Compound, Space group, Case, experimental value, Functional, Remark, Result
t-hafnia, -, "(100) slab, film thickness 5.4 Å", "bulk HfO2 (monoclinic, P21/c): smallest direct gap 5.61 eV (powder, 300 K, diffuse reflectance)", HSE06@PBE, -, calculated lowest direct band-gap energy E_dir 4.297 eV
monoclinic Yb₂Ta₃Ge₄, "P2₁/c, no. 14", -, -, r2SCAN meta-GGA, -, average volume per atom 18 A^3/atom
trigonal MnCu₂P₂, "P3̄m1, no. 164", -, -, r2SCAN meta-GGA, -, ρ_calc 5.64 g/cm3; ΔE vs. competing phases 67 meV per atom; cohesion energy 3.79 eV per atom; total density of states (TDOS) at E_F 0.33 per eV per atom
tetragonal K₂LiLaBi₂, "P4̄m2, no. 115", -, -, r2SCAN+rVV10, -, average volume per atom 38 A^3/atom
AlSe, C2/m, "sheet, 2 layers", -, SevenNet-l3i5+D3(BJ) (machine-learned potential), -, energy of cleavage 0.3 J/m2
tetragonal LiCuAl₂S₄, "I4̄, no. 82", -, -, DFT (PBE), -, average volume per atom 19 A^3/atom
Lu3MgAu2In3, P-62m, -, -, r2SCAN meta-GGA, -, ρ_calc 10.69 g/cm3; ΔE vs. competing phases 44 meV per atom; cohesion energy 3.82 eV per atom; total density of states (TDOS) at E_F 0.36 per eV per atom
trigonal SiC (silicon carbide), "P3m1, no. 156", -, "SiC (cubic, F-43m): bulk modulus 210 GPa (293 K, polycrystal average from single-crystal data)", DFT (PBEsol), -, K_0 206 GPa
cubic Sc₄Ag₃Rh, "Im3̄m, no. 229", -, -, DFT (PBEsol), -, average volume per atom 18 A^3/atom
cubic TiOsIrGa, "F4̄3m, no. 216", -, -, r2SCAN meta-GGA, -, magnetic moment 0.0 Bohr magnetons per atom
CdTe (cadmium telluride), -, -3% axial strain along [111] at fixed cross-section, "unstrained CdTe (cubic, F-43m): band gap 1.45 eV", revPBE+D3(BJ), -, calculated lowest direct band-gap energy E_dir 0.840 eV
orthorhombic NaCaVO₄, "Cmcm, no. 63", -, -, DFT (PBEsol), without LO-TO splitting, highest optical phonon frequency at Γ 898 cm-1
LaAgPb, P-62m, (11-21) surface, -, "PET-MAD, on a structure that it relaxed and DFT didn't", -, "ΔE_ads of H* (MLFF energy, MLFF-optimised geometry) -0.74 eV; energy of adsorption of OH from a machine-learning force field (MLFF) at the MLFF-relaxed geometry -2.31 eV; adsorption energy difference E_ads(H) − E_ads(OH) from MLIP relaxations 1.57 eV"
cubic Cs₂CeI₆, "Fm3̄m, no. 225", -, -, DFT (PBE), -, ρ_calc 4.24 g/cm3; ΔE vs. competing phases -47 meV per atom; cohesion energy 2.92 eV per atom
β1-trinickel silicide, -, -, resistivity 93 μΩ cm (293 K), r2SCAN meta-GGA, doubtful, resistivity ρ at 300 K 37 μΩ-cm
hexagonal Ta₃Ir₃Ge₂C, "P6₃/mcm, no. 193", -, -, r2SCAN meta-GGA, -, magnetic moment 0.0 Bohr magnetons per atom
monoclinic RbNdRu₄P₄, "C2/m, no. 12", -, -, r2SCAN meta-GGA, -, ρ_calc 6.75 g/cm3; ΔE vs. competing phases 63 meV per atom; total density of states (TDOS) at E_F 0.35 per eV per atom
trigonal BaAlGeH, "P3m1, no. 156", -2% biaxial strain parallel to (0001), "unstrained BaAlGeH (P3m1): volume 21.32 Å³/atom (300 K, diffraction)", DFT (PBEsol), -, average volume per atom 20 A^3/atom
MnCN2, I-42d, -, -, r2SCAN meta-GGA, -, maximum local moment m_max 3.92 Bohr magnetons; magnetic polarization J 0.00 T; energy by which FM order is favored over the best competing order -119 meV per magnetic atom
Cs3ScBr6, C2/c, -, -, r2SCAN+rVV10, -, ρ_calc 4.07 g/cm3; ΔE vs. competing phases 0 meV per atom; cohesion energy 3.60 eV per atom
monoclinic Sr₂CoO₃, "C2/m, no. 12", -, -, r2SCAN meta-GGA, the magnetic order is undecided, energy by which FM order is favored over the best competing order 1 meV per magnetic atom
rhombohedral Li₂HfI₆, "R3, no. 146", -, -, "PBEsol, harmonic", -, "lowest non-acoustic phonon frequency at Γ using the PBEsol functional (negative values denote imaginary modes) 43 cm-1; PBEsol maximum zone-center phonon frequency without the nonanalytic term 249 cm-1; minimum phonon wavenumber over wave vectors that double the unit cell (DFT-PBEsol, negative when imaginary) 24 cm-1; PBEsol minimum phonon frequency ω_min (negative if imaginary, otherwise set to 0) 0 cm-1; maximum phonon frequency (PBEsol) 258 cm-1; ⟨ω_ph⟩ from PBEsol 106 cm-1"
tetragonal Be₂PdS₃, "P4₂/mmc, no. 131", "temperature: 300, bands: hse06, carriers: holes, doping: 19", -, "AMSET (r2SCAN's bands fitted to HSE06's, with spin-orbit coupling)", -, "ratio of POP to total scattering rate for holes in the pristine crystal at room temperature 95 %; AMSET-calculated mobility at room temperature for a hole concentration of 10¹⁹ cm⁻³ 29 cm²/Vs; σ (p = 10¹⁹ cm⁻³, 300 K, AMSET) 46 S/cm; AMSET thermopower at room temperature for 10¹⁹ cm⁻³ hole doping 455 μV K⁻¹"
trigonal ZnSiN₂ (zinc silicon nitride), "P3m1, no. 156", -1% biaxial strain parallel to (0001), -, DFT (PBEsol), -, (0001) out-of-plane strain 0.462 %